Calculated properties

## NaInGe2O6 (space group #15)
r²SCAN results
modulus of rigidity (G): 42.9 GPa
Young's modulus: 110 GPa
lateral contraction ratio ν: 0.29
calculated density: 5.01 g/cm3
bulk modulus B: 80.9 GPa
A^U: 0.79

## BaTiN2 (space group #129)
r2SCAN+rVV10 results
modulus of rigidity (G): 50 GPa
Young's modulus: 131 GPa

## La5Ir2Zn5 (space group #12)
r²SCAN results
modulus of rigidity (G): 11.1 GPa
Young's modulus: 31.4 GPa
lateral contraction ratio ν: 0.41
calculated density: 7.81 g/cm3
bulk modulus B: 55.8 GPa
A^U: 2.3

## Ti4CoRh3 (space group #123)
r²SCAN results
modulus of rigidity (G): 59.5 GPa
Young's modulus: 162 GPa
lateral contraction ratio ν: 0.36
calculated density: 8.07 g/cm3
bulk modulus B: 193 GPa
A^U: 0.23

## La2MgPd3Zn4 (space group P-4m2)
r²SCAN results
modulus of rigidity (G): 23.6 GPa
Young's modulus: 64.8 GPa
lateral contraction ratio ν: 0.37
calculated density: 7.37 g/cm3
bulk modulus B: 83.3 GPa
A^U: 0.43

## Sr2Pd2Ga (space group #43)
r²SCAN results
modulus of rigidity (G): 23.7 GPa
Young's modulus: 62.0 GPa
lateral contraction ratio ν: 0.31
calculated density: 6.26 g/cm3
bulk modulus B: 54.2 GPa
A^U: 0.22

## FeCo2InN (space group #123)
r²SCAN results
modulus of rigidity (G): 94.4 GPa
Young's modulus: 245 GPa
lateral contraction ratio ν: 0.30
calculated density: 8.80 g/cm3
bulk modulus B: 203 GPa
A^U: 0.22

## Ir2Si3Te3 (space group R-3)
r2SCAN+rVV10 results
modulus of rigidity (G): 78 GPa
Young's modulus: 192 GPa

## gamma-trisilicon tetranitride (space group #227)
r²SCAN results
modulus of rigidity (G): 274 GPa
Young's modulus: 640 GPa
measured: shear modulus = 148 GPa (γ, spinel, nanoindentation), Young's modulus = 583.8 GPa (cubic spinel (gamma), ceramic, Brillouin scattering)

## Zr5MnFe4 (space group #123)
r²SCAN results
modulus of rigidity (G): 45.7 GPa
Young's modulus: 120 GPa
lateral contraction ratio ν: 0.32
calculated density: 7.27 g/cm3
bulk modulus B: 109 GPa
A^U: 0.49

## ScHf2Zr4 (space group R-3m)
r²SCAN results
modulus of rigidity (G): 43.7 GPa
Young's modulus: 113 GPa
lateral contraction ratio ν: 0.29
calculated density: 7.79 g/cm3
bulk modulus B: 91.1 GPa
A^U: 0.12

## La2Rh6B (space group Fm-3m)
r²SCAN results
modulus of rigidity (G): 60.6 GPa
Young's modulus: 162 GPa
lateral contraction ratio ν: 0.33
calculated density: 10.3 g/cm3
bulk modulus B: 164 GPa
A^U: 0.04

## C8H10BLiO10 (space group #2)
r2SCAN+rVV10 results
modulus of rigidity (G): 5.8 GPa
Young's modulus: 15.0 GPa
lateral contraction ratio ν: 0.30
calculated density: 1.64 g/cm3
bulk modulus B: 11.9 GPa
A^U: 2.3

## YbNiSi2 (space group Cmcm)
r²SCAN results
modulus of rigidity (G): 65.2 GPa
Young's modulus: 165 GPa
lateral contraction ratio ν: 0.26
calculated density: 7.48 g/cm3
bulk modulus B: 115 GPa
A^U: 0.30

## Sr2Al (space group #12)
r²SCAN results
modulus of rigidity (G): 11.6 GPa
Young's modulus: 29.0 GPa
lateral contraction ratio ν: 0.25
calculated density: 2.65 g/cm3
bulk modulus B: 18.9 GPa
A^U: 1.0

## Sc6TcPd5 (space group #65)
r²SCAN results
modulus of rigidity (G): 40 GPa
Young's modulus: 109 GPa

## Ba6OSe3S2 (space group #12)
r2SCAN+rVV10 results
modulus of rigidity (G): 23.9 GPa
Young's modulus: 60.9 GPa
lateral contraction ratio ν: 0.27
calculated density: 4.90 g/cm3
bulk modulus B: 44.8 GPa
A^U: 0.57

## La4ZnIn3 (space group #123)
r²SCAN results
modulus of rigidity (G): 24.2 GPa
Young's modulus: 62.5 GPa
lateral contraction ratio ν: 0.29
calculated density: 6.72 g/cm3
bulk modulus B: 49.9 GPa
A^U: 1.7

## VFe5 (space group #123)
r²SCAN results
modulus of rigidity (G): 82.0 GPa
Young's modulus: 209 GPa
lateral contraction ratio ν: 0.28
calculated density: 7.65 g/cm3
bulk modulus B: 156 GPa
A^U: 0.28

## Zn2CrN3 (space group Cmc21)
r²SCAN results
modulus of rigidity (G): 67 GPa
Young's modulus: 178 GPa

## Tb2Ir2Hg (space group #15)
PBEsol results
modulus of rigidity (G): 42 GPa
Young's modulus: 113 GPa

## Ni3Rh2Pt4 (space group #12)
r²SCAN results
modulus of rigidity (G): 98.1 GPa
Young's modulus: 258 GPa
lateral contraction ratio ν: 0.32
calculated density: 15.7 g/cm3
bulk modulus B: 237 GPa
A^U: 0.56

## La2FeCoSi2 (space group #115)
r²SCAN results
modulus of rigidity (G): 35.1 GPa
Young's modulus: 85.1 GPa
lateral contraction ratio ν: 0.21
calculated density: 6.15 g/cm3
bulk modulus B: 44.2 GPa
A^U: 2.9

## Ti6Mn5Si (space group #59)
r²SCAN results
modulus of rigidity (G): 73.3 GPa
Young's modulus: 183 GPa
lateral contraction ratio ν: 0.25
calculated density: 5.95 g/cm3
bulk modulus B: 122 GPa
A^U: 0.05

## Ag6GeO4(SeO4) (space group #141)
r²SCAN results
modulus of rigidity (G): 22.3 GPa
Young's modulus: 61.0 GPa
lateral contraction ratio ν: 0.37
calculated density: 6.70 g/cm3
bulk modulus B: 76.4 GPa
A^U: 0.25

## Bi4Te3S3 (space group #160)
r2SCAN+rVV10 results
modulus of rigidity (G): 19.7 GPa
Young's modulus: 49.1 GPa
lateral contraction ratio ν: 0.25
calculated density: 7.20 g/cm3
bulk modulus B: 29.3 GPa
A^U: 1.7

## K2WSe4 (space group Pnma)
r2SCAN+rVV10 results
modulus of rigidity (G): 9 GPa
Young's modulus: 23 GPa

## Sc8CuC4 (space group #87)
r²SCAN results
modulus of rigidity (G): 43.2 GPa
Young's modulus: 112 GPa
lateral contraction ratio ν: 0.29
calculated density: 3.58 g/cm3
bulk modulus B: 88.6 GPa
A^U: 0.92

## BaAu (space group #62)
r²SCAN results
modulus of rigidity (G): 12.8 GPa
Young's modulus: 34.1 GPa
lateral contraction ratio ν: 0.33
calculated density: 8.29 g/cm3
bulk modulus B: 33.4 GPa
A^U: 0.83

## C8H10N4NiO6S2 (space group #2)
r2SCAN+rVV10 results
modulus of rigidity (G): 15.3 GPa
Young's modulus: 40.1 GPa
lateral contraction ratio ν: 0.31
calculated density: 2.13 g/cm3
bulk modulus B: 29.5 GPa
A^U: 6.1

## MnCo5Ga2 (space group P4/mmm)
r²SCAN results
modulus of rigidity (G): 90 GPa
Young's modulus: 233 GPa

## Cu6AlSi (space group #123)
r²SCAN results
modulus of rigidity (G): 63.7 GPa
Young's modulus: 169 GPa
lateral contraction ratio ν: 0.32
calculated density: 7.66 g/cm3
bulk modulus B: 160 GPa
A^U: 1.4